HSE06 run on MnIn2HfO6 (R3) finished: max abs(m) in Mn atomic spheres = 4.22 μB
r2SCAN+rVV10 run on Tc3Se4Cl (P-1) finished: V_zz(Cl) = 17.9 ×10²¹ V/m², η_Q(Cl) = 0.03, absolute value of the nuclear quadrupole coupling constant of chlorine = 35.5 MHz, highest-frequency Cl NQR line = 17.7 MHz
LDA run on CHCl3 (#173), at 8 GPa finished: calculated energy band gap = 4.5 eV
isotropic Eliashberg theory in r2SCAN run on D022-Ga3Ti finished: r2SCAN superconducting transition temperature from isotropic Eliashberg theory including any spin-orbit correction = 0.0 K
r2SCAN+D3(BJ) run on ZrBaSi2O7 (#5) finished: average volume per atom = 13 A^3/atom
r2SCAN run on ZrMo2O8 (Pmn21) finished: maximum e_33 over all directions = 0.58 C/m², longitudinal d_max = 8.3 pC/N, largest piezoelectric shear constant d = 16.5 pC/N, magnitude of the hydrostatic piezoelectric coefficient d_h = 6.8 pC/N, maximum longitudinal piezoelectric voltage coefficient g_33* = 70.9 mV m/N, max. coupling kt² = 3.0 %
r2SCAN run on Ni2CuAl (P4/mmm), (111) surface, ending in Ni2CuAl over Ni2CuAl finished: work function = 4.9 eV
r2SCAN run on Pt3Co (#166) finished: average volume per atom = 14 A^3/atom [experiment: Pt3Co (Pm-3m): volume 14.06 Å³/atom (diffraction)]
RPA@r2SCAN run on PtPdTi2Ge2 (#115) finished: TiPtGe–TiPdGe mixing energy (F-43m endmembers as reference) = 5.197 meV per atom
r2SCAN+rVV10 run on SrGa4(112)/monoclinic Al2O3(100) interface finished: minimum distance across the interface d_min = 2.58 angstrom, interfacial dipole shift = 0.69 eV
r2SCAN run on TaHfB2 (#38) finished: (ρλ)_max (worst transport axis) = 21.8 ×10⁻¹⁶ Ω m²
HSE06 run on Gd2S3-type Y2O3 (#62) finished: optical dielectric constant = 4.12, real part of the refractive index = 2.03, linear birefringence = 0.053, below-gap reflectance = 0.115, electronic polarizability volume = 7.79 Å³ per formula unit [experiment: Y2O3 (Ia-3): electronic permittivity 3.7 (from n squared); Y2O3 (bixbyite, Ia-3): refractive index 1.8892 (at 1000 nm)]
r2SCAN+U run on NpCs2O4 (#139) finished: V_zz(Cs) = 0.52 ×10²¹ V/m², η_Q(Cs) = 0.00, absolute value of the nuclear quadrupole coupling constant of cesium = 0.043 MHz, highest-frequency Cs NQR line = 0.009 MHz
HSE06 run on Ba2WAlO6 (Fm-3m), Ga substituting for Al, 1 in 4 (remark: doubtful: the cells may differ in a second way, such as a distortion that only some of them made, so their differences needn't come from the stated change) finished: density of states within about 0.4 eV of the Fermi energy = 0.231 states/eV per atom
r2SCAN run on Sc3CoAl3Si2 (P-62m) finished: average volume per atom = 16 A^3/atom
rVV10 run on Ge8SSe3Te4 (#6), neutral Ge vacancy (V_Ge) (site 4 of 8), 32-atom cell, from the pure elements finished: formation energy E_f = 1.1 eV
r2SCAN run on Ti2AlN/GaAs(100) metal-semiconductor junction finished: interfacial energy = -0.36 J/m^2
r2SCANh run on Ta2SrO6 (#162) finished: calculated minimum direct band gap = 5.830 eV [experiment: Ta2SrO6 (orthorhombic, Pnma): band gap 4.4 eV]
r2SCAN run on AuNa5O4 (#12), at 300 K finished: phonon frequency below which 50% of the heat is carried = 61 1/cm, phonon frequency below which 90% of the heat is carried = 191 1/cm
r2SCAN+rVV10 with HSE06 band edges run on Pnnm RuAs2(010) on R3m InSe(0001) finished: valence-band edge of RuAs2 above that of InSe = -0.14 eV, conduction-band edge of RuAs2 above that of InSe = -0.27 eV
r2SCAN run on Hf5Ge3 (#193) finished: relative increase in electrical resistivity with temperature at 300 K = 0.35 % per K, electrical resistivity at 77 K = 6.6 uOhm cm, 8 nm wire resistivity at 300 K along the best of three axes = 31 uOhm cm, current-weighted electron mean free path at 300 K = 6.6 nm, Drude lifetime τ_D at T = 300 K = 14 fs, κ_e (Wiedemann–Franz, 300 K) = 20 W/(m K)
r2SCAN run on InCu2Zr2 (#136) finished: Zr 4d PDOS per atom integrated over occupied states = 3.2, DOS-weighted average of E − E_F over occupied Zr 4d states = -2.02 eV, Cu 3d PDOS per atom integrated over occupied states = 9.6, DOS-weighted average of E − E_F over occupied Cu 3d states = -3.58 eV, In 5s PDOS per atom integrated over occupied states = 1.1, DOS-weighted average of E − E_F over occupied In 5s states = -6.18 eV
r2SCAN run on BiLa3O (#166), B substituting for O (B_O), 1 in 7 finished: substitution energy E_sub = 5.6 eV
r2SCAN run on CoZrSc2 (#63) finished: V_zz(Sc) = -2.37 ×10²¹ V/m², η_Q(Sc) = 0.24, absolute value of the nuclear quadrupole coupling constant of scandium = 12.6 MHz, highest-frequency Sc NQR line = 2.68 MHz, V_zz(Zr) = -2.72 ×10²¹ V/m², η_Q(Zr) = 0.89